Computed values

formula  space group  system  method  result  experimental value
ZrNbSe$_{4}$  I$\bar{4}$m2  -  GGA-PBEsol  resistivity ρ at 300 K 165 μΩ-cm  -
4H-SiC  -  H–B defect pair (H$_{\mathrm{i}}$–B$_{\mathrm{Si}}$)  r²SCAN  association energy ((B$_{\mathrm{Si}}$-H$_{\mathrm{i}}$)$^{0}$ formed from B$_{\mathrm{Si}}^{-}$ + H$_{\mathrm{i}}^{+}$, positive if bound) 2.33 eV; association energy ((B$_{\mathrm{Si}}$-H$_{\mathrm{i}}$)$^{-}$ formed from B$_{\mathrm{Si}}^{-}$ + H$_{\mathrm{i}}^{0}$, positive if bound) 1.56 eV  -
CsCuBrF$_{2}$  Cmcm  -  r²SCAN  hull distance 53 meV per atom; cohesive energy E$_{c}$ 3.42 eV per atom; density 4.81 g/cm3  -
Pb$_{3}$MgTa$_{2}$O$_{9}$  P$\bar{3}$m1  -  r²SCAN  electron occupation of the 2p subshell per oxygen atom 5.0; mean energy of the filled oxygen 2p states measured from the valence band edge -2.25 eV  -
GeNb$_{2}$O$_{6}$  Cc  negative charge carriers (e⁻)  HSE06 + SOC  Seebeck coefficient S at T = 900 K and doping concentration 1e+18 cm⁻³ -793 uV/K; Seebeck coefficient S at T = 900 K and doping concentration 1e+19 cm⁻³ -594 uV/K; Seebeck coefficient S at T = 900 K and doping concentration 1e+20 cm⁻³ -396 uV/K; Seebeck coefficient S at T = 900 K and doping concentration 1e+21 cm⁻³ -196 uV/K  -
InGaZnO$_{4}$  P2/m  Sn–Li defect pair (Sn$_{\mathrm{Ga}}$–Li$_{\mathrm{Zn}}$), alloy with ordered site occupancy  HSE  association energy (Fermi level at the valence band maximum, positive if bound) -0.09 eV; association energy (Fermi level in the middle of the gap, positive if bound) 0.49 eV; association energy (Fermi level at the conduction band minimum, positive if bound) 0.49 eV; association energy (neutral pair from neutral constituents, positive if bound) 2.87 eV  -
HfPdSi  Pnma  -  r²SCAN  shear modulus 101 GPa; elastic modulus (E) 256 GPa; lateral contraction ratio ν 0.26; density 10.8 g/cm3; bulk modulus 181 GPa; universal anisotropy index A^U 0.20  -
B2 AuZn  Pm-3m  -  r²SCAN  mean atomic volume 16 A^3/atom  volume = 15.48 Å³/atom (diffraction)